r2SCAN+rVV10 run on BiSb2S3 (space group P-3m1) finished: bulk modulus = 35 GPa
PET-OMat-S (machine-learned potential) run on Ga5P3Sb2 (space group R3m) finished: bulk modulus = 58 GPa
r²SCAN run on SrTeWO6 (space group P3), constrained to the BaTeWO6 lattice finished: bulk modulus = 42 GPa
r²SCAN run on La4Ge3Si (space group Pmm2) finished: bulk modulus = 68 GPa
r2SCAN+rVV10 run on In3BiTe2 (space group I4/mmm) finished: bulk modulus = 49 GPa
r²SCAN run on ReO3-type aluminum fluoride finished: bulk modulus = 136 GPa [lab value: AlF3 (R-3c): bulk modulus 53.06 GPa (powder, 295 K, diamond-anvil X-ray diffraction)]
r²SCAN run on Y2Cu7Al (space group P-4m2) finished: bulk modulus = 107 GPa
r²SCAN run on GaZn3Pt4La2 (space group P-4m2) finished: bulk modulus = 122 GPa
GGA-PBEsol run on CuNi6Os (space group P4/mmm) finished: bulk modulus = 246 GPa
HSE run on Li4EuP3 (space group P4/mmm) finished: bulk modulus = 43 GPa
r2SCAN+U run on Cs2TlMoF6 (space group Fm-3m) finished: bulk modulus = 39 GPa
r²SCAN run on AlRu2 (space group Cmcm) finished: bulk modulus = 255 GPa
r²SCAN run on In2Mg4N (space group I41/amd) finished: bulk modulus = 66 GPa
GGA-PBEsol run on Tl2In3Br3I2 (space group C2/m) finished: bulk modulus = 16 GPa
r2SCAN+U run on NiCu2O4 (space group C2/c) finished: bulk modulus = 147 GPa
r²SCAN run on SnLiSe2 (space group P-1) finished: bulk modulus = 17 GPa
r²SCAN run on Hf5Se4 (space group I4/m) finished: bulk modulus = 95 GPa
MACE-MPA-0 (machine-learned potential) run on Ag6Au2V (space group C2/m) (remark: not the ground state) finished: bulk modulus = 90 GPa
PET-OMAD-S (machine-learned potential) run on Mg3Hg4Se2Te5 (space group R3m) finished: bulk modulus = 40 GPa
r²SCAN run on CsCl-type CaPd (space group Pm-3m) finished: bulk modulus = 61 GPa
r²SCAN run on LaMg3Ir (space group P21/m) finished: bulk modulus = 52 GPa
r²SCAN run on AlGaZn2 (space group Pmma) finished: bulk modulus = 82 GPa
r²SCAN run on Pd4Ba3As4 (space group C2/m) finished: bulk modulus = 72 GPa
r2SCAN+rVV10 run on BiIn3S6 (space group P21/m) finished: bulk modulus = 40 GPa